{"formula": "C18H22CuN4O6", "sg": "P-1", "xc": "HSE06 hybrid DFT", "calculated bandgap [eV]": 4.02}
{"formula": "Cd2BaO3", "sg": "P-3m1", "xc": "HSE06 hybrid DFT", "calculated bandgap [eV]": 2.18}
{"formula": "ErNa3Sb2Te6", "sg": "C2/m", "xc": "HSE06 hybrid DFT", "remark": "4f levels left out", "calculated bandgap [eV]": 1.74}
{"formula": "Sc2Ir5AlSi2", "sg": "P4/mbm", "xc": "r2SCAN meta-GGA", "calculated bandgap [eV]": 0.00}
{"formula": "KIO3", "sg": "R3c", "xc": "GW (G0W0 from r2SCAN)", "calculated bandgap [eV]": 5.28, "expt.": "KIO3 (P1): optical gap 4.02 eV (single crystal, 298 K, optical absorption edge)"}
{"formula": "Ho2CeNa3S6", "sg": "C2/m", "xc": "HSE06 hybrid DFT", "remark": "4f levels left out", "calculated bandgap [eV]": 2.94}
{"formula": "WNb2Se6", "sg": "C2/m", "xc": "HSE06 hybrid DFT", "calculated bandgap [eV]": 0.00}
{"formula": "CsGaS3", "sg": "P21/c", "xc": "HSE06 hybrid DFT", "calculated bandgap [eV]": 3.67, "expt.": "band gap 2.78 eV (powder, optical absorption edge)"}
{"formula": "Sn4In2Sr3", "sg": "C2/m", "xc": "HSE06 hybrid DFT", "calculated bandgap [eV]": 0.00}
{"formula": "In4NP3", "sg": "P-4m2", "xc": "GW (G0W0 from r2SCAN)", "calculated bandgap [eV]": 0.47}
{"formula": "SnAg5", "sg": "C2", "case": "(100) biaxial strain, ε = -1%", "xc": "GGA-PBEsol", "calculated bandgap [eV]": 0.00}
{"formula": "AlN", "xc": "r2SCANh", "calculated bandgap [eV]": 5.71, "expt.": "band gap 6.28 eV (hexagonal, 0 K)"}
{"formula": "AlB2-type CrB2", "case": "(0001) biaxial strain, ε = +2%", "xc": "HSE06 hybrid DFT", "calculated bandgap [eV]": 0.00, "expt.": "unstrained CrB2 (P6/mmm): band gap 0 eV (a metal, no gap)"}
{"formula": "Pb2Sb2Te3", "sg": "R-3m", "xc": "HSE06 hybrid DFT", "calculated bandgap [eV]": 0.00}
{"formula": "CuGa0.875Al0.125Te2", "sg": "I-42d", "case": "random substitutional alloy", "xc": "HSE06 hybrid DFT", "calculated bandgap [eV]": 1.45}
{"formula": "Mo3InS3", "sg": "P6_3/m", "xc": "HSE06 hybrid DFT", "calculated bandgap [eV]": 0.00}
{"formula": "Pt6RuMg", "sg": "C2/m", "xc": "HSE06 hybrid DFT", "calculated bandgap [eV]": 0.00}
{"formula": "CsCl4F", "sg": "C2/m", "xc": "HSE06 hybrid DFT", "calculated bandgap [eV]": 3.81}
{"formula": "SnK2As2", "sg": "Ibam", "xc": "DFT-LDA", "calculated bandgap [eV]": 0.64}
{"formula": "CsCl-type PuTe", "xc": "r2SCAN+rVV10", "calculated bandgap [eV]": 0.00}
{"formula": "Al3Mn3Si2Ge", "sg": "Fmm2", "xc": "SCAN", "calculated bandgap [eV]": 0.91}
{"formula": "AlInO3", "sg": "R3c", "case": "-1.5% (0001) biaxial strain, out-of-plane dimension fixed", "xc": "GW (G0W0 from r2SCAN)", "calculated bandgap [eV]": 4.75}
{"formula": "Sb2TeS2", "sg": "C2/m", "xc": "HSE06 hybrid DFT", "calculated bandgap [eV]": 1.47}
{"formula": "WMoSe4", "sg": "Cm", "xc": "HISS", "calculated bandgap [eV]": 1.60, "expt.": "Mo0.5W0.5Se2 (monolayer, P63/mmc): optical gap 1.57 eV (monolayer, 300 K, photoluminescence)"}